{"compound": "CaPt", "space_group": "P6_3/mmc, no. 194", "method": "r²SCAN", "mean atomic volume [Å³ per atom]": 24.4}
{"compound": "Ca3Au2", "space_group": "R-3, no. 148", "method": "GGA-PBE", "mean atomic volume [Å³ per atom]": 28.3}
{"compound": "CaRh2P2", "space_group": "I4/mmm, no. 139", "method": "GGA-PBE", "mean atomic volume [Å³ per atom]": 16.1}
{"compound": "ordered Ga0.6Al0.4P0.2As0.8", "space_group": "R3m, no. 160", "system": "+2% uniaxial strain parallel to [0001]", "method": "GFN1-xTB (tight binding)", "mean atomic volume [Å³ per atom]": 23.0}
{"compound": "C15 NaPt2", "space_group": "Fd-3m", "lab value": "volume = 17.45 Å³/atom (diffraction)", "method": "WC", "mean atomic volume [Å³ per atom]": 17.6}
{"compound": "LaYBiO2", "space_group": "C2/m", "method": "r2SCAN+rVV10", "mean atomic volume [Å³ per atom]": 21.6}
{"compound": "CsPb3LaTe5", "space_group": "R3m, no. 160", "method": "r2SCAN+rVV10", "mean atomic volume [Å³ per atom]": 38.2}
{"compound": "LaSF (lanthanum fluorosulfide)", "space_group": "P4/nmm, no. 129", "lab value": "volume = 18.96 Å³/atom (diffraction)", "method": "optB88-vdW", "mean atomic volume [Å³ per atom]": 19.3}
{"compound": "LiBiO2", "space_group": "Ibam", "lab value": "volume = 14.51 Å³/atom (diffraction)", "method": "r²SCAN", "mean atomic volume [Å³ per atom]": 15.8}
{"compound": "BaHf2O5", "space_group": "I4/mcm, no. 140", "method": "r²SCAN", "mean atomic volume [Å³ per atom]": 13.6}
{"compound": "RhZnH", "space_group": "P4/mmm, no. 123", "method": "r²SCAN", "mean atomic volume [Å³ per atom]": 10.1}
{"compound": "CeAuSb2", "space_group": "P4/nmm, no. 129", "method": "r²SCAN", "mean atomic volume [Å³ per atom]": 25.4}